{"formula": "Heusler TiCo2Al", "sg": "Fm-3m", "xc": "GGA-PBEsol", "density of electronic states g(E) within roughly 0.2 eV on either side of the Fermi level [states/eV per atom]": 0.512, "Fermi-surface average of vF [10⁵ m/s]": 2.972, "spin polarisation of the electronic states near the Fermi level [%]": 52.44, "maximum local spin moment [μB]": 0.554, "measured": "ordered moment 0.35 μB (for Co)"}
{"formula": "NiCoAs", "sg": "F-43m, #216", "case": "(110) slab, d_slab = 9.5 Å", "xc": "vdW-DF3-opt1", "density of electronic states g(E) within roughly 0.2 eV on either side of the Fermi level [states/eV per atom]": 0.658}
{"formula": "BiAuPd4Mg2", "sg": "R-3m, #166", "case": "(11-20) slab, d_slab = 6.8 Å", "xc": "r²SCAN", "density of electronic states g(E) within roughly 0.2 eV on either side of the Fermi level [states/eV per atom]": 0.550}
{"formula": "Fe3Cd2Si", "sg": "R-3m, #166", "xc": "r²SCAN", "density of electronic states g(E) within roughly 0.2 eV on either side of the Fermi level [states/eV per atom]": 0.545, "spin polarisation of the electronic states near the Fermi level [%]": -41.61, "maximum local spin moment [μB]": 2.662}
{"formula": "InPtTi2", "sg": "P4/mmm, #123", "xc": "HSE", "density of electronic states g(E) within roughly 0.2 eV on either side of the Fermi level [states/eV per atom]": 0.865, "Fermi-surface average of vF [10⁵ m/s]": 4.115}
{"formula": "RhPt2Ge2", "sg": "P-3m1", "xc": "HSE", "density of electronic states g(E) within roughly 0.2 eV on either side of the Fermi level [states/eV per atom]": 0.431}
{"formula": "VB3", "sg": "R-3m, #166", "case": "at the lattice parameters of WB3", "xc": "HSE", "density of electronic states g(E) within roughly 0.2 eV on either side of the Fermi level [states/eV per atom]": 0.305}
{"formula": "Ni2PtRu3", "sg": "P3m1, #156", "xc": "BEEF-vdW", "density of electronic states g(E) within roughly 0.2 eV on either side of the Fermi level [states/eV per atom]": 1.371, "spin polarisation of the electronic states near the Fermi level [%]": -43.93, "maximum local spin moment [μB]": 0.668}
{"formula": "C54 TiSi2", "sg": "Fddd", "case": "+1.6% biaxial strain in the (100) plane", "xc": "mBEEF", "density of electronic states g(E) within roughly 0.2 eV on either side of the Fermi level [states/eV per atom]": 0.363}
{"formula": "Hf4GeSi", "sg": "I422, #97", "xc": "SCAN+rVV10", "density of electronic states g(E) within roughly 0.2 eV on either side of the Fermi level [states/eV per atom]": 0.396}
{"formula": "Y6GeTe3Se2", "sg": "C2/m, #12", "case": "(010) slab, d_slab = 6.2 Å", "xc": "GGA-PBEsol", "density of electronic states g(E) within roughly 0.2 eV on either side of the Fermi level [states/eV per atom]": 0.483}
{"formula": "CuRuSc2", "sg": "Fm-3m, #225", "xc": "WC", "density of electronic states g(E) within roughly 0.2 eV on either side of the Fermi level [states/eV per atom]": 0.558, "Fermi-surface average of vF [10⁵ m/s]": 5.373}
{"formula": "Al4Pt2W2Nb", "sg": "C222, #21", "xc": "GGA-PBEsol", "remark": "doubtful: the average over energy may be far from the value at the Fermi level itself, and can even change the other way", "density of electronic states g(E) within roughly 0.2 eV on either side of the Fermi level [states/eV per atom]": 0.717}
{"formula": "TiFe4Si3", "sg": "P4/mmm, #123", "case": "biaxial ε∥ = -1%, (001) plane", "xc": "AM05", "density of electronic states g(E) within roughly 0.2 eV on either side of the Fermi level [states/eV per atom]": 0.244}
{"formula": "Hf2SiO", "sg": "P63/mmc", "xc": "SG4", "density of electronic states g(E) within roughly 0.2 eV on either side of the Fermi level [states/eV per atom]": 0.272}
{"formula": "CsCl-type CdAg", "case": "biaxial ε∥ = +1.5%, (001) plane", "xc": "SCAN", "density of electronic states g(E) within roughly 0.2 eV on either side of the Fermi level [states/eV per atom]": 0.244, "Fermi-surface average of vF [10⁵ m/s]": 15.79, "mean in-plane normal stress in the tension-positive convention [GPa]": -0.349}
{"formula": "VZnCd2Ga3", "sg": "C2/m", "xc": "GGA-PBEsol", "density of electronic states g(E) within roughly 0.2 eV on either side of the Fermi level [states/eV per atom]": 0.321}
{"formula": "InB4NP4", "sg": "R3m", "xc": "HISS", "density of electronic states g(E) within roughly 0.2 eV on either side of the Fermi level [states/eV per atom]": 0.111}
{"formula": "Cu3AsS4", "sg": "P-43m, #215", "xc": "r²SCAN", "density of electronic states g(E) within roughly 0.2 eV on either side of the Fermi level [states/eV per atom]": 0.277}
{"formula": "ZnRh3Ca2", "sg": "R-3m, #166", "xc": "r²SCAN", "density of electronic states g(E) within roughly 0.2 eV on either side of the Fermi level [states/eV per atom]": 0.768}
{"formula": "FeMoSrP2", "sg": "I-4m2, #119", "xc": "r²SCAN", "density of electronic states g(E) within roughly 0.2 eV on either side of the Fermi level [states/eV per atom]": 0.384, "spin polarisation of the electronic states near the Fermi level [%]": -19.48, "VRH shear modulus G [GPa]": 37.35, "VRH Young's modulus [GPa]": 98.11, "c11 [GPa]": 148.0, "c12 [GPa]": 84.29}
{"formula": "Ge3Se2S", "sg": "Amm2, #38", "case": "biaxial ε∥ = +0.8%, (001) plane", "xc": "r2SCAN-L", "density of electronic states g(E) within roughly 0.2 eV on either side of the Fermi level [states/eV per atom]": 0.066}
{"formula": "Tl3H2Cl", "sg": "Immm", "case": "at 1.5 GPa", "xc": "HSE", "density of electronic states g(E) within roughly 0.2 eV on either side of the Fermi level [states/eV per atom]": 0.190}
{"formula": "CuPd2Zn", "sg": "Fm-3m, #225", "case": "(110)-plane biaxial strain: +1.6%, cell clamped out of plane", "xc": "LDA", "density of electronic states g(E) within roughly 0.2 eV on either side of the Fermi level [states/eV per atom]": 0.179, "Fermi-surface average of vF [10⁵ m/s]": 9.299}
{"formula": "ZnAgAu5", "sg": "P4/mmm, #123", "xc": "r2SCAN+rVV10", "density of electronic states g(E) within roughly 0.2 eV on either side of the Fermi level [states/eV per atom]": 0.259}
{"formula": "Sc2GeSe", "sg": "P6_3/mmc, #194", "case": "at the lattice parameters of Sc2GeTe", "xc": "HSE", "density of electronic states g(E) within roughly 0.2 eV on either side of the Fermi level [states/eV per atom]": 0.080}
{"formula": "MoTa", "sg": "Imma, #74", "xc": "GGA-PBEsol", "density of electronic states g(E) within roughly 0.2 eV on either side of the Fermi level [states/eV per atom]": 0.580, "Fermi-surface average of vF [10⁵ m/s]": 6.398, "unscreened plasma energy averaged over polarisation directions [eV]": 6.923, "direction-averaged ρλ [10⁻¹⁶ Ω m²]": 8.006}